Simulation summary

1. Ba2SiSe4 (P2_1/m), Br atom occupying a Se lattice site (BrSe), 2e site, x = 0.64, y = 0.25, z = 0.95, in the growth limit that most favours the defect: r²SCAN+rVV10 with HSE06 band edges formation energy with the Fermi level at midgap 1.25 eV
2. BaYSi4N7 (P6_3mc): r2SCAN m* of holes parallel to the (001) plane 6.7 m_e, hole effective mass along [001] 0.82 m_e
3. NiPd3Si4 (P21/m), neutral Pd vacancy, site 2e at 0.01 0.25 0.66, Pd-rich: r2SCAN defect formation energy without geometry optimisation 2.55 eV, change in net magnetisation 0.0 Bohr magnetons
4. Sr2NiPtZn6 (Fm-3m): r2SCAN mean Bader effective charge QB of Sr 1.39 e, mean Bader effective charge QB of Ni -0.74 e, mean Bader effective charge QB of Pt -1.49 e, mean Bader effective charge QB of Zn -0.09 e
5. YWN3 (P21/m), N vacancy, site 2e at 0.56 0.25 0.66: r²SCAN with HSE06 band edges (remark: further charges may be stable) 0–0 transition energy for hole capture starting from charge state +2 1.48 eV, relaxation energy for hole capture in charge state +2 0.81 eV, average vibrational quantum for hole capture by a center of charge +2 48 meV, lower bound on the Huang–Rhys factor S for hole capture in charge state +2 16.7, classical nonradiative hole-trapping barrier (defect charge +2 before capture) 0.14 eV, free-to-bound emission peak (radiative hole capture, initial q = +2) 0.68 eV
6. Ca2RhPd3Sn4 (P-4m2): r2SCAN interband contribution to ε2 at 0.5 eV 50, interband contribution to ε2 at 0.75 eV 50, interband contribution to ε2 at 1 eV 38, interband contribution to ε2 at 1.25 eV 32, interband contribution to ε2 at 1.5 eV 23, interband contribution to ε2 at 2 eV 11
7. CaAl2S4 (Cccm): HSE06 calculated energy band gap 4.84 eV; vs lab value: CaAl2S4 (Fddd): band gap 4.83 eV (single crystal, 13 K, optical absorption)
8. BaTe3 (P-42_1m): r²SCAN and r²SCAN+rVV10 largest linear electro-optic coefficient 6.02 pm/V, maximum electro-optic figure of merit n³r 207 pm/V, max. EO figure of merit n³r/εr (εr parallel to the field) 8.49 pm/V